Calculations on 3R-niobium diselenide (NbSe2) in R3m, No. 160 with PBEsol+DMFT yield a Sommerfeld coefficient of 7.911 mJ/(mol K²). In the lab, NbSe2 (P63/mmc) shows a Sommerfeld coefficient of 19.08 mJ/(mol K²) (from 0.6 to 10 K, by relaxation calorimetry, on a single crystal).

Calculations on Pd₉Ag₂Sn in P4/mmm, No. 123 with r2SCAN yield an energy above hull (E_hull) of 25 meV/atom, an energy of cohesion of 4.01 eV atom⁻¹, a DOS at the Fermi level of 0.85 per eV per atom, a bare Sommerfeld coefficient of 24.0 mJ/(mol K²), a theoretical density of 11.45 g/cm^3 and a heat of formation with spin-orbit effects included of -0.180 eV atom⁻¹.

Calculations on CuIrS₄ in P2₁/c, No. 14 with r2SCAN yield an energy above hull (E_hull) of 55 meV/atom, an energy of cohesion of 4.14 eV atom⁻¹, a DOS at the Fermi level of 0.20 per eV per atom, a bare Sommerfeld coefficient of 2.82 mJ/(mol K²), a theoretical density of 6.75 g/cm^3 and a heat of formation with spin-orbit effects included of -0.334 eV atom⁻¹.

With r2SCAN, harmonic, we obtain for Pd₄Ge in P1̄, No. 2 a high-to-low edge ratio of the lowest-lying vibrational band gap at the r2SCAN level (1 if no gap opens) of 1, a r2SCAN zero-point vibrational energy of 25.4 meV/atom and a vibrational entropy S_vib at 298 K (r2SCAN) of 192.0 J/(mol K).

With r2SCAN+rVV10, harmonic, at constant volume, we obtain for NaIn₃As₂Se₂ in P4̄m2, No. 115 a r²SCAN-calculated harmonic lattice heat capacity C_v at 298 K of 190.4 J/(mol K).

With r2SCAN+rVV10, we obtain for BaY2Se3 in P-3m1 an energy above hull (E_hull) of 10 meV/atom, an energy of cohesion of 5.32 eV atom⁻¹, a DOS at the Fermi level of 0.39 per eV per atom, a bare Sommerfeld coefficient of 5.52 mJ/(mol K²) and a theoretical density of 5.69 g/cm^3.

With r2SCAN+rVV10, we obtain for CuMnTe₄ in P2/m, No. 10 an energy above hull (E_hull) of 38 meV/atom, an energy of cohesion of 3.13 eV atom⁻¹, a DOS at the Fermi level of 0.48 per eV per atom, a bare Sommerfeld coefficient of 6.72 mJ/(mol K²), a theoretical density of 6.67 g/cm^3 and a heat of formation with spin-orbit effects included of -0.193 eV atom⁻¹.

With r2SCAN, we obtain for Ca₂LaGe₄ in Immm, No. 71 an energy above hull (E_hull) of 36 meV/atom, an energy of cohesion of 4.10 eV atom⁻¹, a DOS at the Fermi level of 0.44 per eV per atom, a bare Sommerfeld coefficient of 7.28 mJ/(mol K²) and a theoretical density of 5.00 g/cm^3.

Calculations on Ca₃Cu₂Zn₂As₄ in P3̄m1, No. 164 with r2SCAN yield a phonon entropy at 50 K of 37 J/(mol K), a phonon entropy at 100 K of 131 J/(mol K), a phonon entropy at 200 K of 283 J/(mol K), a phonon entropy at 298 K of 385 J/(mol K), a phonon entropy at 600 K of 571 J/(mol K) and a phonon entropy at 1000 K of 711 J/(mol K).

With r2SCAN, we obtain for CaY₂Cu₃ in P4/mmm, No. 123 an energy above hull (E_hull) of 51 meV/atom, an energy of cohesion of 3.82 eV atom⁻¹, a DOS at the Fermi level of 0.61 per eV per atom, a bare Sommerfeld coefficient of 8.64 mJ/(mol K²) and a theoretical density of 5.32 g/cm^3.

With first-order quasi-harmonic phonons in HSE06 (with r2SCAN's k-mesh correction), we obtain for K3Na2AlGe2S8 in P1 a mean linear thermal expansivity α_V/3 at 300 K from HSE06 of 35.5 ppm/°C, a HSE06 Grüneisen parameter γ at 300 K of 1.03, an isochoric temperature derivative of pressure at 300 K from the HSE06 hybrid functional of 1.43 MPa/K, a HSE06 bulk modulus (Reuss average) at 300 K of 12.3 GPa, a constant-pressure heat capacity C_p at 300 K (HSE06) of 376 J/(mol K) and a HSE06 equilibrium volume at 300 K with phonon contributions of 27.90 Å3/atom.

With PBEsol+DMFT, we obtain for distrontium cuprate (Sr2CuO3) in Immm, No. 71 a Sommerfeld coefficient of 2.724 mJ/(mol K²).